Calculated properties

formula	symmetry	theory	volume [Å³/atom]	experimental value
AgAuSc	P4/mmm	LDA	17.3	-
Tl2Te (thallous telluride)	P-3m1	r²SCAN	36.3	Tl2Te (C2/c): volume 32.68 Å³/atom (293 K, diffraction)